DFT results

With r²SCAN, we obtain for La2RhSn6 (#38) an interband ε2 averaged over 800–2500 nm of 34.
Calculations on IrOsO4 (I41md) with r²SCAN yield a net magnetization of 0.0 μ_B/atom.
With r²SCAN, we obtain for Mg8Pt2Bi3 (#65) a calculated band gap including spin-orbit coupling of 0.00 eV.
With r²SCAN, we obtain for V3Ru4Ge (#166) a principal EFG component Vzz at the Ge site of -0.13 ×10²¹ V/m², a ηQ(Ge) of 0.00, a Ge quadrupolar coupling constant CQ (absolute value) of 0.623 MHz and a frequency of the uppermost Ge NQR line of 0.104 MHz.
Calculations on the B8 MgTe (11-20) surface (12.5 Å thin film) with LDA yield a calculated bandgap energy of 1.5 eV. Experimentally, bulk MgTe (F-43m) has a band gap of 3.6 eV.
Calculations on CuAuBi (#164) with r2SCAN+rVV10 yield a 3d-projected local density of states at the Fermi level per eV per copper atom of 0.098, a 5d-projected local density of states at the Fermi level per eV per gold atom of 0.076, a 6s-projected local density of states at the Fermi level per eV per bismuth atom of 0.026 and a 6p-projected local density of states at the Fermi level per eV per bismuth atom of 0.51.
With r2SCAN+U shifted to the HSE06 gap, we obtain for Cs3FeF6 (Fm-3m) a photon energy at which the direct absorption coefficient reaches 10 μm⁻¹ of 6.39 eV, an α_direct at λ = 589 nm of 0.00 per μm and an ideal solar cell efficiency for a 0.5 μm thick absorber with direct absorption only of 0.0 %.
Calculations on BeGa2Te4 (I-4) with BEEF-vdW yield a volume of 30 A^3/atom.
With HSE06 with spin–orbit coupling, we obtain for SrCuNb2O6F (#119) an intrinsic thermopower at 900 K of -719 uV/K.
Calculations on orthorhombic SiSe2 (Ibam) (+3% biaxial strain in the (001) plane, other dimensions held) with MACE-MPA-0+D3(BJ) (machine-learned potential) (remark: without LO-TO splitting) yield an ω_max(Γ) of 454 1/cm. Experimentally, unstrained SiSe2 (bulk chain structure of edge-sharing tetrahedra, Ibam) has a highest zone-centre phonon of 515 cm⁻¹ (Raman).
Calculations on BeTe(110) on an AlInP2(112) [zincblende (110)] substrate with r2SCAN+rVV10 yield a W_sep of 1.57 J m-2, a closest approach of atoms across the junction of 2.14 Å and a potential step due to the interface dipole of 0.01 eV.
Calculations on Hf3TiC2As2 (#156) with r²SCAN yield a density of states at the Fermi level of 0.53 per eV per atom.
With r2SCAN+rVV10, we obtain for Ge2AsTe3 (#71) a volume of 26 A^3/atom.
Calculations on MgPtGa3 (#107) with r²SCAN (remark: metallic, and in good metals electrons carry most of the heat) yield a bulk/shear modulus ratio of 3.23, a vl of 3.94 km/s, a shear-wave speed cs of 1.84 km/s, a mean acoustic wave velocity of 2.07 km/s, a TD of 237 K and a κ_min of 0.63 W/m·K.
With r²SCAN, we obtain for Li2CdUS4 (P2/m) a Js of 0.15 T.
Calculations on a Hf dopant on a Sn site in Cu2ZnSnSe4 (#121) (1 of 5 replaced) with optB88-vdW (remark: doubtful: it includes the strain energy of another functional's geometry) yield a ΔE_sub of -1.9 eV.